Simulation summary

When trigonal Cu$_8$Sc$_3$Ca (P3m1, no. 156) is calculated with DFT (r2SCAN), the imaginary part of the interband dielectric function at 3 eV is 10 and the imaginary part of the interband dielectric function at 5 eV is 6.5.
When hole carriers in monoclinic Ga$_6$Sr$_5$O$_{14}$ (P2$_1$/c, no. 14) is calculated with HSE06 + spin-orbit coupling (remark: The holes are so heavy that they may hop rather than move in bands, which the calculation assumes), the S (300 K, doping 1e+18 cm⁻³) is 732 μV/K, the S (300 K, doping 1e+19 cm⁻³) is 533 μV/K, the S (300 K, doping 1e+20 cm⁻³) is 334 μV/K and the S (300 K, doping 1e+21 cm⁻³) is 131 μV/K.
When Au(111) on Al-ended LiAlO2(101) (γ-LiAlO2 structure) is calculated with r2SCAN+rVV10 with HSE06 band edges, the electron barrier height is 3.88 eV.
When monoclinic Bi$_{16}$Al$_{31}$ZrSb$_{16}$ (C2, no. 5) is calculated with r2SCAN+rVV10, the ΔH$_f$ is -0.09 eV per atom.
When tetragonal InRh$_4$Ca$_2$Sb$_3$ (P$\bar{4}$m2, no. 115) is calculated with DFT (r2SCAN), the G is 31.1 GPa, the Young's modulus of elasticity is 85.2 GPa, the lateral contraction ratio ν is 0.37, the volumetric mass density is 7.68 g/cm³, the bulk modulus is 107 GPa and the universal elastic anisotropy (A$_U$) is 0.19.
We ran hybrid DFT (HSE06) on orthorhombic Zn$_2$SrSb$_2$ (Amm2, no. 38) and found that its calculated band gap with SOC is 0.00 eV. When Zn2SrSb2 (P-3m1) is measured, the band gap is 0.27 eV (polycrystal, thermal gap from the Seebeck maximum).
When ScCuB (Cmcm) is calculated with DFT (r2SCAN), the intensity reflection coefficient at 450 nm is 46 %, the intensity reflection coefficient at 550 nm is 45 %, the intensity reflection coefficient at 633 nm is 47 % and the intensity reflection coefficient at 650 nm is 47 %.
When MgVFe4 (F-43m) is calculated with DFT (r2SCAN), the vanadium 3d density of states at the Fermi energy per eV per vanadium atom is 0.27 and the iron 3d density of states at the Fermi energy per eV per iron atom is 0.26.